Calculated properties

r2SCAN+rVV10 run on TiCu3CsSe4 [P2_1/m] finished: CBM effective mass = 3.10 m_e
r2SCAN+rVV10 run on TaRb3PoSe3 [R3m] finished: avg. Bader charge (Rb) = 0.80 e, avg. Bader charge (Ta) = 1.74 e, avg. Bader charge (Po) = -1.01 e, avg. Bader charge (Se) = -1.04 e
r2SCAN run on La4RuGa [C2/c] finished: magnitude of the Ga quadrupole coupling constant = 20.3 MHz, maximum gallium nuclear quadrupole resonance (NQR) frequency = 10.5 MHz
r2SCAN run on Ru [R-3m] finished: absorption cross section per unit volume of a small sphere in water from 400 to 700 nm = 5.1 μm²/μm³, absorption cross section per unit volume of a small sphere in water from 700 to 1350 nm = 2.4 μm²/μm³
r2SCAN run on Sr3AuPO2 [P-1], no spin finished: mean atomic volume = 20.4 A^3/atom
r2SCAN+rVV10 with HSE06 band edges run on interface between RuAl(110) and TeO2(101) finished: Schottky barrier Φn = 1.67 eV
r2SCAN run on CdSb2O6 [P-31m], at 600 K finished: cubic force at classical thermal amplitudes (% of harmonic) = 18, Γ_4ph as a percentage of Γ_total for heat-carrying phonons = 14, percentage of lattice thermal conductivity from wave-like tunnelling = 7
r2SCAN+rVV10 run on C8H12MnN2O4S [Pmc2_1] finished: highest spin moment in any atom-centred sphere = 4.19 μB, ΔE (lowest non-altermagnetic order minus lowest altermagnetic order) = -0.8 meV per magnetic atom
r2SCAN run on hcp Ho [P63/mmc], (10-11) surface, ending in Ho over Ho (remark: 4f moments left out) finished: sphere-integrated magnetisation of the outermost holmium atoms = 0.29 μB
PBEsol+DMFT run on CoTiGe [P-62m], +3.6% biaxial strain in the (0001) plane finished: maximum long-time d-shell magnetic moment in the paramagnetic phase = 0.385 μB, largest instantaneous d-shell magnetic moment = 1.621 μB, quasiparticle mass renormalisation = 1.510
r2SCAN run on CuHo3GeS7 [P6_3] finished: modulus of rigidity = 33.4 GPa, E-modulus = 85.9 GPa, Poisson's ratio (μ) = 0.29, ρ_calc = 5.87 g/cm³, bulk modulus (K) = 63.5 GPa, elastic anisotropy (universal index) = 1.5
r2SCAN run on NiZrMg14 [P-6m2] finished: Re εr at 633 nm wavelength = -19, optical dielectric constant (imaginary part, 633 nm) = 21
r2SCAN run on Pt2PdAgO6 [Cmmm] finished: n(Ag 4d) per atom summed over filled states = 9.6, silver 4d band centre (filled states only, Fermi level at zero) = -2.62 eV, n(Pd 4d) per atom summed over filled states = 8.5, palladium 4d band centre (filled states only, Fermi level at zero) = -2.63 eV, n(Pt 5d) per atom summed over filled states = 7.6, platinum 5d band centre (filled states only, Fermi level at zero) = -4.22 eV
r2SCAN+rVV10 run on NbCsBr3Cl3 [R3m] finished: magnitude of the Nb quadrupole coupling constant = 0.870 MHz, maximum niobium nuclear quadrupole resonance (NQR) frequency = 0.145 MHz, principal EFG component Vzz at the Br site = 17.6 ×10²¹ V/m², η of the EFG at Br = 0.31, magnitude of the Br quadrupole coupling constant = 132 MHz, maximum bromine nuclear quadrupole resonance (NQR) frequency = 66.9 MHz
r2SCAN+rVV10 run on Na2Pb3Br8 [C2/m] finished: dE_g/dP = -38.0 meV/GPa, calculated dE_g/d ln V = 0.70 eV, calculated direct band gap deformation potential ∂Eg,dir/∂ln V = 0.70 eV, bulk modulus (K) = 18.5 GPa
Boltzmann equation in r2SCAN run on SnZnNa2O4 [P2/m] finished: Wigner coherence term as a fraction of the total lattice thermal conductivity at 300 K (r2SCAN, Boltzmann transport) = 6.46 %, highest-to-lowest directional ratio of lattice thermal conductivity κl at 300 K obtained by solving the BTE with r2SCAN force constants = 1.96, minimum principal component of κph(300 K) from the BTE at the r²SCAN level = 3.93 W/(m·K), average relative linewidth ⟨Γ/ω⟩ at 300 K from the r2SCAN phonon Boltzmann equation = 3.19 %, orientation-averaged phonon thermal conductivity at 300 K from r²SCAN Boltzmann transport calculations = 5.68 W/(m·K), mean phonon thermal conductivity κph at 300 K and 20 nm grain size calculated with the r2SCAN functional = 3.13 W/(m·K)
r2SCAN shifted to the HSE06 gap run on Ta4GdO12 [Pm] finished: calculated onset energy in excess of the band gap Eg = 0.07 eV, direct optical absorption onset E_onset at 10 μm⁻¹ = 1.60 eV, α_direct at λ = 589 nm = 7.2 per μm, ideal solar cell efficiency for a 0.5 μm thick absorber with direct absorption only = 29.4 %
HSE06 + spin-orbit coupling run on SnCdSbAs [I2_12_12_1] finished: intrinsic electrical conductivity in the a direction divided by the relaxation time at 300 K = 0.37 ×10¹⁸ per Ω m s, intrinsic electrical conductivity in the a direction divided by the relaxation time at 600 K = 1.0 ×10¹⁸ per Ω m s, intrinsic electrical conductivity in the a direction divided by the relaxation time at 900 K = 1.9 ×10¹⁸ per Ω m s, intrinsic σ/τ along b at 300 K = 0.31 ×10¹⁸ per Ω m s, intrinsic σ/τ along b at 600 K = 0.89 ×10¹⁸ per Ω m s, intrinsic σ/τ along b at 900 K = 1.7 ×10¹⁸ per Ω m s
r2SCAN run on Pd9Cr2Mg [P4/mmm] finished: NN Cr–Pd separation = 2.74 Å, smallest palladium–palladium separation d_min = 2.75 Å, NN Mg–Pd separation = 2.76 Å
r2SCAN+rVV10 run on Li2C2O4·8H2O [P-1] finished: calculated lowest direct bandgap = 4.03 eV
r2SCAN run on NiFeAs [P4/nmm] finished: net spin moment = 0.89 Bohr magnetons per atom
r2SCAN+rVV10 run on Bi3SbTe6 [R-3m] finished: CBM effective mass = 0.17 m_e
r2SCAN run on RuGa2 [Fddd] finished: vibrational Helmholtz free energy at 50 K = 33 meV/atom, vibrational Helmholtz free energy at 100 K = 31 meV/atom, vibrational Helmholtz free energy at 200 K = 15 meV/atom, vibrational Helmholtz free energy at 298 K = -12 meV/atom, vibrational Helmholtz free energy at 600 K = -137 meV/atom, vibrational Helmholtz free energy at 1000 K = -362 meV/atom
r2SCAN+U run on fluorite-type CoF2 finished: K/μ = 2.80, speed of sound (longitudinal) = 6.27 km/s, transverse speed of sound = 3.09 km/s, average elastic wave velocity vm = 3.46 km/s, Debye temperature = 474 K, amorphous limit of the lattice thermal conductivity = 1.5 W/(m·K) [experiment: CoF2 (P42/mnm): Debye temperature 428 K (from elastic constants); CoF2 (rutile, P42/mnm): longitudinal speed of sound 5.44 km/s (polycrystal), transverse speed of sound 2.866 km/s (298 K, isotropic Hill average from single-crystal elastic constants, ultrasonic pulse)]